As2Br2OSe in Pm / r2SCAN+rVV10 / theoretical minimum vertical band gap: 1.465 eV
KO10V4(011) surface in Cmcm, V termination above 2 O, O, 3 O, 2 V, KO, O, V, O, O, O, O, V, O, KO, 2 V, 3 O, O, 2 O, V, V, 2 O, O and 3 O / r2SCAN meta-GGA / γ_surf: 0.4 J/m2
C7H5N in Pc / r2SCAN+rVV10 / average Bader charge of C: 0.10 e / average Bader charge of N: -1.31 e
Bi4Nb2O11(101) surface in P-1, 2 O (out of BiO2) termination above Bi (out of BiO2) and Bi / r2SCAN meta-GGA / direction-averaged surface stress (tensile positive): 0.6 N/m
BiTaO4 in P-1, (001) surface, ending in O over Bi, O, O, Ta and O, from the bulk band edges / r2SCAN meta-GGA / surface ionization potential (IP): 6.3 eV
As4CaMg5 in P-3m1, -4.5% biaxial strain in the (10-10) plane / optB88-vdW / total energy per atom referenced to zero strain: 30.24 meV/atom / mean biaxial stress (tension positive): -5.120 GPa
Ta2Mn3Ge in P63/mmc / r2SCAN meta-GGA / number of 5d electrons per tantalum atom in filled states: 4.1 / E_F-referenced center of mass of the occupied Ta 5d partial DOS: -2.35 eV / number of 3d electrons per manganese atom in filled states: 5.9 / E_F-referenced center of mass of the occupied Mn 3d partial DOS: -2.02 eV / number of 4s electrons per germanium atom in filled states: 1.3 / E_F-referenced center of mass of the occupied Ge 4s partial DOS: -9.95 eV
ZrMoCr in Imma / r2SCAN meta-GGA / elastic constant C11: 219 GPa / elastic constant C12: 111 GPa / elastic constant C13: 102 GPa / elastic constant C22: 284 GPa / elastic constant C23: 111 GPa / elastic constant C33: 200 GPa
BaGe7P12 in R-3, Sb incorporated on the Ge sublattice (6-fold site), 1 in 14 / HSE06 hybrid DFT / theoretical maximum gap around the Fermi energy: 1.200 eV / theoretical E_LUMO − E_HOMO: 0.000 eV; vs experiment: undoped BaGe7P12 (R-3): band gap = 1.6 eV (powder, diffuse reflectance)
Al7Cu2Hf3 in R-3m / r2SCAN meta-GGA / lattice constant a: 5.241 angstrom / cell parameter along the c axis: 24.29 angstrom / calculated density: 7.340 g/cm3 / mean nearest-neighbor separation: 2.618 angstrom / minimum interatomic distance: 2.465 angstrom
I3Sc in R-3, Hf incorporated on the Sc sublattice / r2SCAN+rVV10 with HSE06 band edges (remark: further charges may be stable) / (+/0) donor level above the valence band: 2.23 eV / (+/0) donor level below the conduction band: 0.81 eV
La3AlO6 in Cmc21, (130) surface, ending in O over La, from the bulk band edges / HSE06 hybrid DFT / surface ionization potential (IP): 5.5 eV
rhombohedral LiRhO2(0001)/monoclinic BiVO4(11-1) stack / r2SCAN+rVV10 with HSE06 band edges / barrier height for holes going from LiRhO2 to BiVO4: 1.25 eV / barrier height for electrons going from BiVO4 to LiRhO2: 1.49 eV
Ir9Nb2Rh in P4/mmm, 193Ir Mössbauer effect / r2SCAN meta-GGA / average isomer shift relative to Ir metal: 0.46 mm/s
LaO2Rb in R-3m, at 300 K / r2SCAN meta-GGA / intragrain lattice thermal conductivity along a for a grain size of 100 nm: 4.5 W m⁻¹ K⁻¹ / phonon thermal conductivity in the b direction inside one 100 nm grain: 4.5 W m⁻¹ K⁻¹ / c-axis κ_ph within one 100 nm crystallite: 1.8 W m⁻¹ K⁻¹
NRhTi3 in Cmcm / r2SCAN meta-GGA / ħω_p (intraband, unscreened): 2.60 eV / smallest principal Drude plasma energy ħω_p: 1.99 eV / lowest bulk plasmon energy: 14.59 eV / solar absorptance at zero transmittance: 42 % / visible light transmission (VLT) through a 10 nm film: 22 % / width of the hyperbolic frequency range: 0.00 eV
CeRh2As2 in P4/nmm / r2SCAN meta-GGA / width of the hyperbolic frequency range: 0.00 eV / mean interband ε″ (800–2500 nm): 32
BaCuS3Y in Cmcm / r2SCAN meta-GGA / donor level depth E_C − E_D (hydrogenic model): 58.2 meV / orbit radius of a donor electron in the hydrogenic model: 8.9 angstrom / effective static dielectric constant seen by a point charge: 14.1
amorphous Ta44Zr33Al23 oxide / r2SCAN+rVV10 (remark: a learned potential made the glass) / ion-clamped dielectric constant: 4.16 / static dielectric constant (electronic + ionic): 18.5
hexagonal CdS(0001)A covered by tetragonal Pa(110) / r2SCAN+rVV10 (remark: this method failed a lab check: work of separation) / separation work: 1.52 J/m2
cubic GaSb(110) covered by cubic ZrCoBi(110) / r2SCAN+rVV10 / separation work: 2.16 J/m2 / minimum distance across the interface d_min: 2.51 angstrom / interfacial dipole shift: -0.29 eV
Al2P4Sr3 in C2/c / r2SCAN + SOC / undoped electrical conductivity over relaxation time at 900 K: 0.00022 ×10¹⁸ per Ω m s
CaLa6Mg in C2/m / r2SCAN meta-GGA / (ρλ)_max (worst transport axis): 31.9 ×10⁻¹⁶ Ω m²
CaMg5P4 in P-3m1, (11-20) surface, 6.3 Å film / BEEF-vdW / surface ionization potential (IP): 4.8 eV
RbZn2InBr6 in C2/c / r2SCAN+rVV10 / principal component of the electric field gradient at the rubidium site: 2.34 ×10²¹ V/m² / asymmetry parameter η of the Rb EFG tensor: 0.11 / abs(C_Q) for Rb: 7.56 MHz / highest Rb NQR frequency: 3.79 MHz / principal component of the electric field gradient at the zinc site: 3.29 ×10²¹ V/m² / asymmetry parameter η of the Zn EFG tensor: 0.55
Co4LaP12 in Im-3 / r2SCAN meta-GGA / La 5d partial density of states at the Fermi level per eV per La atom: 0.55 / La 4f partial density of states at the Fermi level per eV per La atom: 0.18 / Co 3d partial density of states at the Fermi level per eV per Co atom: 0.89 / P 3p partial density of states at the Fermi level per eV per P atom: 0.23
IrLa2O6Rh in C2/m, temperature: 300 / r2SCAN meta-GGA / largest principal value of the r2SCAN BTE lattice thermal conductivity tensor at 300 K: 26.66 W m⁻¹ K⁻¹ / mean κ_lat at 300 K with no phonon–isotope scattering (r2SCAN phonon BTE): 18.18 W m⁻¹ K⁻¹ / r2SCAN BTE 4ph share of heat-carrying phonon scattering at T = 300 K: 4.1 % / phonon mean free path at 50% cumulative lattice thermal conductivity at 300 K (BTE, r2SCAN): 44.0 nm / κ_L along a at 300 K (BTE, r2SCAN): 12.32 W m⁻¹ K⁻¹ / lattice thermal cond. κ_latt ∥ b (T = 300 K, r2SCAN, Boltzmann eq.): 26.66 W m⁻¹ K⁻¹
CaNi5P2 in Immm / r2SCAN meta-GGA / CIELAB lightness: 77 / CIE a*: 2 / CIELAB b*: 3
Ge2S5Sb2 in P-3m1 / r2SCAN+D4 / average volume per atom: 22 Å³ per atom
FHfKS2 in P21/m, Cl incorporated on the S sublattice, site 2e at 0.66 0.25 0.37 / HSE06 hybrid DFT / (+/0) donor level above the valence band: 2.67 eV / (+/0) donor level below the conduction band: 0.08 eV
I6O18Rb2Zr in R-3 / HSE06 hybrid DFT / theoretical E_gap: 4.7 eV
Ti2MoCr in Cmmm / r2SCAN meta-GGA / average volume per atom: 16 Å³ per atom